compound & space group & system & expt. & functional & remark & result \\
\hline
TiAl3 & I4/mmm & - & TiAl3 (D0_22, I4/mmm): density = 3.369 g/cm³ & DFT (r2SCAN) & - & volumetric mass density 3.43 g/cm³; formation energy ΔE$_{cp}$ relative to the most competing phases -67 meV/atom; atomization energy per atom 4.30 eV atom⁻¹; density of states at the Fermi level 0.31 per eV per atom \\
tetragonal Ac$_2$PbBiSb$_3$ & No. 115 & - & - & r²SCAN+rVV10 & - & volumetric mass density 8.26 g/cm³; formation energy ΔE$_{cp}$ relative to the most competing phases 74 meV/atom; atomization energy per atom 3.90 eV atom⁻¹; density of states at the Fermi level 0.38 per eV per atom \\
Ca(H2PO2)2 & C2/c & - & - & r²SCAN+rVV10 & - & net spin moment 0.0 μB per atom \\
3R-MoSe$_2$ & No. 160 & freestanding sheet, 1 layer & - & PET-OMat-S+D3(BJ) (machine-learned potential) & - & energy of cleavage 0.5 J m⁻² \\
tetragonal BaAg$_2$SiS$_4$ & No. 121 & - & - & DFT (r2SCAN) & - & volumetric mass density 4.58 g/cm³; atomization energy per atom 4.09 eV atom⁻¹ \\
Co4GeSi3 & R3 & neutral Si-on-Co antisite (next to 6 Co, 1 Ge and 6 Si), 32-atom cell, from the pure elements & - & TPSS & doubtful: it includes the strain energy of another functional's geometry & ΔE$_f$ 3.4 eV \\
monoclinic Ac$_2$NiHfO$_6$ & No. 14 & - & - & DFT (r2SCAN) & - & shear modulus 71 GPa; Young's modulus of elasticity 185 GPa \\
monoclinic ThTeSeI$_2$ & No. 12 & - & - & DFT (r2SCAN) & - & conduction-band density of states effective mass 2.32 mₑ; smallest principal value of the conduction-band effective mass tensor 0.33 mₑ; largest principal value of the conduction-band effective mass tensor 3.51 mₑ; CB to CB+1 separation ΔE at the CBM k-point 0.63 eV; density-of-states mass m$_d$* for holes calculated with r2SCAN 5.64 mₑ; hole effective mass in the lightest direction 1.99 mₑ \\
Al$_{10}$Ga$_{26}$N$_{36}$:Ca & - & - & - & VASP (PBE) & - & transition level referenced to the VBM 0.5117 eV; hole capture barrier height 0.0764 eV; peak temperature in the DLTS spectrum 231 K; rate coefficient for radiative electron capture 0.862 10⁻¹³ cm³/s \\
tetragonal CaCrF$_4$ & No. 140 & - & - & DFT (PBE) & - & formation energy -3.1 eV atom⁻¹ \\
orthorhombic TiMnGa & No. 74 & - & - & DFT (r2SCAN) & - & highest magnetic moment on any atom 2.99 μB; J$_s$ 0.43 T; magnitude of the spin polarisation P at the Fermi energy 38 % \\
tetragonal V$_2$OsBeP$_2$ & No. 115 & - & - & r²SCAN+rVV10 & - & net spin moment 0.0 μB per atom \\
hexagonal AgAl$_7$ & No. 187 & - & - & PET-OMat-S (machine-learned potential) & - & lowest Γ-point phonon frequency excluding acoustic modes (imaginary reported as negative) 12.60 cm^-1 \\
rock-salt AgCl & Fm-3m & - & - & DFT (r2SCAN) & - & effective hole mass m$_h$* along the direction of largest mass 0.81 mₑ; splitting between the top two valence bands at the VBM 0.00 eV; closest approach in energy of the next band to the lowest conduction band in the vicinity of the CBM 5.00 eV; closest approach in energy of the top valence band to the next lower band around the VBM 0.00 eV \\
trigonal YThPd$_2$Sn$_2$ & No. 156 & - & - & DFT (r2SCAN) & - & volumetric mass density 9.08 g/cm³; formation energy ΔE$_{cp}$ relative to the most competing phases 47 meV/atom; atomization energy per atom 5.05 eV atom⁻¹; density of states at the Fermi level 0.46 per eV per atom \\
orthorhombic RbAg$_2$NbS$_4$ & No. 28 & - & - & r²SCAN+rVV10 & - & volume 29 Å³ per atom \\
rhombohedral CsIn(CO$_3$)$_2$ & No. 167 & temperature: 300 & - & Boltzmann equation in r²SCAN & - & r²SCAN-calculated mean κ$_{ph}$ at 300 K 1.36 W m⁻¹ K⁻¹; average frequency-normalised phonon linewidth at 300 K (Boltzmann transport, r2SCAN) 4.0 %; off-diagonal fraction κ$_{OD}$/κ$_L$ at 300 K (BTE, r2SCAN) 17 % \\
monoclinic MgMnCrO$_4$ & No. 15 & - & - & r²SCAN+U & - & volumetric mass density 4.38 g/cm³; formation energy ΔE$_{cp}$ relative to the most competing phases 10 meV/atom \\
LiMn2AgN & P4/mmm & - & - & DFT (r2SCAN) & - & net spin moment 0.0 μB per atom \\
La$_2$Sn$_2$O$_7$ pyrochlore & - & - & - & DFT (r2SCAN) & - & volumetric mass density 6.75 g/cm³; formation energy ΔE$_{cp}$ relative to the most competing phases -120 meV/atom; atomization energy per atom 5.93 eV atom⁻¹ \\
trigonal KCu$_3$O$_2$ & No. 164 & - & - & hybrid DFT (HSE06) & - & calculated minimum direct band gap 2.81 eV; volumetric mass density 3.66 g/cm³; formation energy ΔE$_{cp}$ relative to the most competing phases 27 meV/atom \\
orthorhombic Y$_2$AlSi$_2$ & No. 71 & - & - & DFT (r2SCAN) & - & volumetric mass density 4.26 g/cm³; formation energy ΔE$_{cp}$ relative to the most competing phases -6 meV/atom; atomization energy per atom 5.01 eV atom⁻¹; density of states at the Fermi level 0.46 per eV per atom \\
wulfenite (PbMoO$_4$) & No. 88 & - & - & hybrid DFT (HSE06) & - & calculated minimum direct band gap 3.88 eV \\
cubic HfOs$_2$ & No. 227 & - & - & DFT (r2SCAN) & - & shear modulus 94 GPa; Young's modulus of elasticity 254 GPa \\
HfFe4P2 & P42/mnm & double counting: fixed, kelvin: 600 & - & PBEsol+DMFT at 600 K with a fixed double counting, paramagnetic & - & energy gap from paramagnetic DMFT 0.0 eV; largest long-lived local moment along one axis in paramagnetic DMFT 0.8 μB; largest instantaneous local magnetic moment along one axis from DMFT 1.94 μB \\
tetragonal IrAgCu$_2$ & No. 123 & - & - & MACE-MPA-0 (machine-learned potential) & - & lowest Γ-point phonon frequency excluding acoustic modes (imaginary reported as negative) -27.77 cm^-1 \\
cubic Li$_2$PtGa & No. 216 & - & - & DFT (PBE) & - & lowest Γ-point phonon frequency excluding acoustic modes (imaginary reported as negative) 142.8 cm^-1 \\
CuAu-ordered GaP$_{0.5}$As$_{0.5}$ & - & +1.5% biaxial strain in the (001) plane & unstrained GaP0.5As0.5 (alloy, F-43m): band gap = 2.0 eV (300 K) & PBE0@PBE & - & calculated VBM–CBM gap 2.3 eV \\
orthorhombic LiMg$_2$Ga$_3$ & No. 65 & - & - & DFT (r2SCAN) & - & α$_{sol}$ (flat surface) 18 %; localized surface plasmon resonance quality factor −ε$_1$/ε$_2$ at 300 nm 1.46; R(300 nm) 74 %; light transmittance τ$_v$ of a layer of thickness 10 nm under daylight illumination 30 %; ΔR between polarizations at 300 nm 9 points \\
monoclinic LiAg(SO$_4$)$_2$ & No. 14 & - & - & DFT (r2SCAN) & - & volume 12 Å³ per atom \\
CsCl-type RuTi & - & - & - & DFT (r2SCAN) & - & electron-phonon resistivity at 300 K 5 uOhm cm \\
NbMoN2 & R-3m & - & - & DFT (PBE) & - & volume 10 Å³ per atom \\